Simulation summary

crystal	symmetry	system	method	remark	result	measured
Ba3In2O6	#139	biaxial ε∥ = -0.8%, (001) plane	SCAN	-	volume 17.1 Å³/atom	unstrained Ba3In2O6 (I4/mmm): volume 17.29 Å³/atom (diffraction)
TiO2 (101) (I4_1/amd) on cubic InP (110)	-	-	r²SCAN+rVV10	-	work of separation 0.181 J/m²; shortest distance across 1.63 Å; interface dipole 0.907 eV	-
Sr2MnInSe5	Cmc21	-	r²SCAN+rVV10	-	band centre from the Fermi level (filled shells, Se 4p) -2.29 eV	-
BiSbNb2O8	#8	(1+1) SL	LDA	-	formation energy -2.45 eV/atom	-
VFeRhIr	#119	-	r²SCAN	-	calculated band gap with spin-orbit coupling 0.00 eV	-
BaPdPtAs2	#139	-	r²SCAN	-	formation energy -0.89 eV/atom	-
Nd4AsTe3	Cmmm	-	GGA-PBEsol	-	shear modulus 32 GPa; Young's modulus 84 GPa	-
ReFe4	#139	-	r²SCAN	-	density of states within about 0.2 eV of the Fermi level 0.463 states/eV per atom; spin polarisation near the Fermi level 3.87 %; largest spin moment on one atom 2.769 μB	-
Nb2ReB2	P4/mbm	-	isotropic Eliashberg theory in PBEsol	-	superconducting temperature by isotropic Eliashberg theory 0.6 K	-
ZnPbAs2	I-42d	-	PET-OMat-S (machine-learned potential)	metallic, and in good metals electrons carry most of the heat; the lattice part leaves out scattering by electrons, so may be too high	lowest optical phonon at the zone centre (negative if imaginary) 46.77 cm⁻¹; mean lattice thermal conductivity at 300 K 6.058 W/(m K); lattice thermal conductivity across the c axis at 300 K 6.128 W/(m K); lattice thermal conductivity along the c axis at 300 K 5.920 W/(m K); mean lattice thermal conductivity at 300 K with a single isotope of each element 6.091 W/(m K)	-
NiInTeO6	#102	absolute temperature 600 K	r²SCAN+U	-	lattice thermal conductivity (a) 4.2 W/(m K); lattice thermal conductivity (b) 4.2 W/(m K); lattice thermal conductivity (c) 4.1 W/(m K)	-
Mg2ZrZn6	#191	-	GGA-PBEsol	-	resistivity at 300 K 23.7 μΩ cm	-
LiHfIrGe	F-43m	-	LDA	-	lowest optical phonon at the zone centre (negative if imaginary) 170.0 cm⁻¹; mean electronic relative permittivity 16.54; long-wavelength refractive index (mean over directions) 4.067; birefringence (extraordinary less ordinary index) 0.000	-
Y4Te2SeS4	#12	-	r²SCAN+rVV10 shifted to the HSE06 gap	-	refractive index at long wavelengths 2.64; electronic permittivity 6.95; refractive index at 589 nm 2.90; birefringence at long wavelengths 0.232; birefringence at 589 nm 0.395; onset of direct absorption at 1 per μm 2.43 eV	-
theta-aluminum(III) oxide	-	(Si(Al) + V(Al)) complex	PBE0	the host may rearrange around Si_Al–v_Al(-1)	transition level above valence band (-1/-2) 2.35 eV	-
Na3TeO3F3	R3	at 3 GPa	MACE-MPA-0+D3(BJ) (machine-learned potential)	-	lowest optical phonon at the zone centre (negative if imaginary) 131.8 cm⁻¹	-